Simulation summary

crystal  symmetry  case  method  remark  result  measured
ZnBeSi2N4  I-4  Li replacing Zn (LiZn)  r2SCAN with HSE06 band edges  further charges may be stable  FWHM at 300 K of the luminescence from electron capture by a centre of charge 0 0.64 eV  -
Cu6GeMoS8  P6_3mc  -  r2SCAN meta-GGA  -  phonon contribution to the Helmholtz free energy (T = 50 K) 40 meV atom⁻¹; phonon contribution to the Helmholtz free energy (T = 100 K) 37 meV atom⁻¹; phonon contribution to the Helmholtz free energy (T = 200 K) 21 meV atom⁻¹; phonon contribution to the Helmholtz free energy (T = 298 K) -5 meV atom⁻¹; phonon contribution to the Helmholtz free energy (T = 600 K) -125 meV atom⁻¹; phonon contribution to the Helmholtz free energy (T = 1000 K) -343 meV atom⁻¹  -
Al2CrS4  Fd-3m  -  r2SCAN meta-GGA  -  mean net atomic charge of Al from Bader analysis 2.36 e; mean net atomic charge of Cr from Bader analysis 1.21 e; mean net atomic charge of S from Bader analysis -1.48 e  -
TaTe3  P2_1/m  two-dimensional (2D) nanosheet, 2 monolayers  PET-MAD-S 1.6+D3(BJ) (machine-learned potential)  -  energy of cleavage 0.42 J/m2  -
LaCu7O12  Im-3  -  r2SCAN meta-GGA  -  AFM ordering temperature (TN) 470 K; T_MFA 654 K; Curie–Weiss θ -681 K; magnon bandwidth 344 meV; fastest spin-wave speed 110 km s⁻¹  -
CuIn3P2Te2  P-4m2  -  r2SCAN+rVV10 and r2SCAN  -  Fröhlich coupling constant α for electrons 0.076; polaron binding energy for electrons 2.4 meV; conduction-band polaron mass 0.050 m_0; Fröhlich electron-phonon coupling parameter for holes 0.214; hole polaron stabilization energy 6.7 meV  -
UVN2  Pnma  -  HSE06 hybrid DFT  -  calculated minimum direct band gap 0.20 eV  -
Ba3Sn2O7  I4/mmm  Al replacing Sn (AlSn)  r2SCAN with HSE06 band edges  further charges may be stable  zero-phonon line (ZPL) for electron capture at q = 0 2.29 eV; relaxation energy for electron capture in charge state 0 0.89 eV; ⟨ħω⟩ (e⁻ capture, initial q = 0) 50 meV; lower bound on the Huang–Rhys factor S for electron capture in charge state 0 17.7; classical barrier for electron capture by multiphonon emission at a center of charge 0 0.56 eV; emission maximum assuming radiative electron capture by a center of charge 0 1.41 eV  -
Au2CrO2  P-3m1  -1% biaxial strain parallel to (0001)  PBEsol+DMFT  -  largest local d moment surviving at long times in the paramagnet 2.817 Bohr magnetons; instantaneous d-shell moment (maximum over sites) 2.997 Bohr magnetons  -
bixbyite In2O3  Ia-3  interstitial O  PBE0  -  transition level ε(+/2+) measured from the VBM 1.03 eV; transition level ε(0/+) measured from the VBM 1.41 eV; transition level ε(2−/0) measured from the VBM 2.85 eV  -
BiZnCoO5  P2_1/c  -  r2SCAN+U  -  electron m* (∥ b) 0.37 m_0; electron mass 23° off the [101] direction 0.45 m_0; electron mass 5° off the [10−1] direction 0.70 m_0  -
CdSb2S4  C2/m  Sb-121 Mossbauer data  r2SCAN+rVV10  -  chemical isomer shift of antimony with respect to InSb -6.09 mm/s; Sb quadrupole coupling constant 9.43 mm/s; Vzz(Sb) -21.5 ×10²¹ V/m²; antimony electric field gradient (EFG) asymmetry parameter 0.16  -
V2SiTe4  P21/c  -  r2SCAN+rVV10  -  magnitude of ms(V) with SOC 1.25 Bohr magnetons  -
HoMnO3  P6_3cm  -  r2SCAN+D3  -  lattice parameter a 6.062 Å; unit-cell parameter c 11.393 Å  a = 6.135, c = 11.418 Å (hexagonal, 298 K, synchrotron powder XRD)
CrCo2Rh  I-4m2  -  r2SCAN meta-GGA  -  ⟨V_Bader⟩(Cr) 10.0 Å3; ⟨V_Bader⟩(Co) 11.5 Å3; ⟨V_Bader⟩(Rh) 16.1 Å3  -
Pb2ZnFeO6  R3  -  r2SCAN+U  -  B/G ratio 2.59; longitudinal wave velocity 4.85 km s⁻¹; shear wave velocity 2.45 km s⁻¹; average sound speed v_avg 2.74 km s⁻¹; ΘD 353 K; minimum phonon thermal conductivity 1.0 W m-1 K-1  -
C10H12La2O16  P2_1/c  H vacancy defect (VH), Wyckoff 4e, x = 0.3, y = 0.72, z = 0.01  r2SCAN+rVV10 with HSE06 band edges  -  transition level ε(0/+) measured from the VBM 1.49 eV; transition level ε(0/+) measured down from the CBM 4.05 eV; transition level ε(−/0) measured from the VBM 3.70 eV; transition level ε(−/0) measured down from the CBM 1.84 eV  -
PbSb2Te4  R-3m  -  HSE06 + SOC  -  undoped Seebeck coefficient at 300 K in the density-of-states scattering model -39 μV K⁻¹; undoped Seebeck coefficient at 600 K in the density-of-states scattering model -58 μV K⁻¹; undoped Seebeck coefficient at 900 K in the density-of-states scattering model -57 μV K⁻¹  -
ZrSi2(001)/hexagonal CdS(10-10) junction  -  -  r2SCAN+rVV10  -  closest atomic contact across the interface 2.41 Å; interface dipole -0.42 eV  -
AlV3O6  C2  -  r2SCAN+U  -  ΔE_hull 76 meV atom⁻¹; crystallographic density Dx 4.31 g/cc  -
ZrZnPb2  P4/mmm  P = 1.5 GPa  GGA-PBEsol  -  electronic density of states near the Fermi level (within about 0.2 eV) 0.660 states/eV per atom  -
BaIr2O6  P6_3/mcm  -  r2SCAN meta-GGA  -  bulk modulus K 97 GPa  -
HfRu4Al3  Pmmm  -  r2SCAN meta-GGA  -  Fermi-level DOS including spin-orbit effects 0.74 per eV per atom; atomization energy per atom with SOC 5.89 eV per atom  -
Hg2CdTe3  Cc  -  r2SCAN+rVV10  -  elongation ratio of the Wulff shape 1; particle flatness (Wulff model) 1.03; weighted surface energy of the Wulff shape 0.30 J/m2; energy of formation of a 5 nm nanocrystal -0.191 eV per atom; Wulff shape sphericity Ψ 0.90  -
zinc-blende ZnS  F-43m  Al-vacancy pair (AlZn–VZn)  HSE06 hybrid DFT  the host may rearrange around Al_Zn–v_Zn(+1)  transition level ε(−/+) measured from the VBM 0.61 eV; transition level ε(−/+) measured down from the CBM 2.76 eV  -
ScTi2Nb  P4/mmm  -  r2SCAN meta-GGA  -  ⟨V_Bader⟩(Sc) 14.7 Å3; ⟨V_Bader⟩(Ti) 18.6 Å3; ⟨V_Bader⟩(Nb) 25.8 Å3  -
CrIrBe4  F-43m  -  r2SCAN meta-GGA  -  formation energy -0.47 eV per atom  -
TiV4Mo5  P4/mmm  -  r2SCAN meta-GGA  metallic, and in good metals electrons carry most of the heat  B/G ratio 5.09; longitudinal wave velocity 5.79 km s⁻¹; shear wave velocity 2.28 km s⁻¹; average sound speed v_avg 2.59 km s⁻¹; ΘD 315 K; minimum phonon thermal conductivity 0.97 W m-1 K-1  -
cubic LaAlO3(110)/YFeO3(100) junction  -  -  r2SCAN+rVV10  -  interfacial work of separation 3.15 J/m2; closest atomic contact across the interface 1.86 Å; interface dipole -0.0103 eV  -
Pd6PtBi  P4/mmm  -  r2SCAN meta-GGA  -  unscreened plasma frequency 3.87 eV; rms Fermi velocity ⟨v_F²⟩^(1/2) 3.03 ×10⁵ m/s; figure of merit ρ0λ 11.9 ×10⁻¹⁶ Ω m²; ωp,min 3.83 eV; ħω_p (max) 3.95 eV; electrical resistivity times electron mean free path (ρ·λ) for transport along the best axis 10.9 ×10⁻¹⁶ Ω m²  -
ZrW7  P4/mmm  (112)-oriented surface  r2SCAN+rVV10  -  E_vac − EF 4.75 eV  -
Sr2ZnO2Br2  C2/m  -  optB86b-vdW  -  harmonic mean of the directional hole effective masses 1.736 m_0  -